Computed values

trigonal sodium hexachloromolybdate(III) (P-31c), 300 K
functional: r²SCAN+U+rVV10
lattice thermal conductivity along the a axis within a single 100 nm grain: 0.77 W/(m K)
intragranular κ_lat along the b axis (grain size 100 nm): 0.77 W/(m K)
lattice thermal conductivity κL of an individual 100 nm crystallite along the c axis: 0.94 W/(m K)

monoclinic Rh2PdB2 (Cc)
functional: r2SCAN meta-GGA
V/N: 11.3 A^3/atom

CeAu4Si2 (Cmmm), (001) surface, ending in half a plane of CeAu2 over Au2Si2
functional: r2SCAN meta-GGA
mean tensile surface stress (τ11 + τ22)/2: 2.5 N/m

orthorhombic Y2Ge3 (Fmmm)
functional: r²SCAN, from the optical spectrum
Drude plasma frequency: 3.10 eV

orthorhombic Dy2OS2 (Pnma)
functional: r2SCAN meta-GGA
formation energy from the elements: -2.97 eV per atom

triclinic PbCl3F4 (P-1)
functional: r²SCAN+rVV10
D(EF): 0.19 per eV per atom

orthorhombic LaPdZn4 (Pmma)
functional: r2SCAN meta-GGA
unscreened Drude ħω_p: 4.21 eV
minimum unscreened plasma energy over polarizations: 3.60 eV
lowest plasmon excitation energy: 11.94 eV
negative of the ratio of the real to the imaginary part of the permittivity at 633 nm: 0.36
solar absorptance αs (opaque): 35 %
daylight transmittance of a 10 nm film: 25 %

orthorhombic Ag2SO4 (Fddd)
functional: r²SCAN+rVV10
net spin moment: 0.00 Bohr magnetons per atom

2H-molybdenum ditelluride (P6_3/mmc), substitutional F on the Te site, defect formation energy minimized over growth conditions
functional: r²SCAN+rVV10 with HSE06 band edges
defect formation energy E^f for a mid-gap Fermi level: 1.74 eV

rhombohedral Ti6TaIn (R-3m)
functional: r2SCAN meta-GGA
optical dielectric constant (real part, 633 nm): 2.3
Im(ε) at 633 nm: 19

tetragonal SrMnNiP2 (I-4m2)
functional: r²SCAN+SOC
spin-only magnetisation: 0.39 T

tetragonal yttrium nickel borocarbide (I4/mmm)
functional: DFT (PBE)
elastic stiffness constant C33: 270 GPa
elastic stiffness constant C44: 61.4 GPa
elastic stiffness constant C66: 127 GPa
experimental value: C33 = 261 GPa (single crystal, 300 K, resonant ultrasound spectroscopy), C44 = 64.3 GPa (77 K, ultrasonic phase method), C66 = 140 GPa (77 K, ultrasonic phase method)

alpha-arsenic triselenide, interstitial Cu
functional: r²SCAN+rVV10 with HSE06 band edges
(-/+) charge transition level above the VBM: 1.60 eV
(-/+) charge transition level below the CBM: 0.40 eV

GaAs/In0.125Al0.875As0.875P0.125 heterojunction (substrate: GaAs(001))
functional: HSE06+SOC
conduction band step from GaAs to In0.125Al0.875As0.875P0.125: 0.100 eV
valence band step from In0.125Al0.875As0.875P0.125 to GaAs: 0.500 eV
computed bandgap of GaAs: 1.304 eV
computed bandgap of In0.125Al0.875As0.875P0.125: 1.904 eV

cubic Mn3Al (Fm-3m)
functional: r2SCAN meta-GGA
site-projected magnetic moment of Al: -0.09 μB

GaN channel with an a-Y0.9Hf0.1O1.13N0.28 dielectric
functional: r²SCAN with hybrid band edges
remark: a learned potential made the glass
valence band offset (hole barrier): -0.392 eV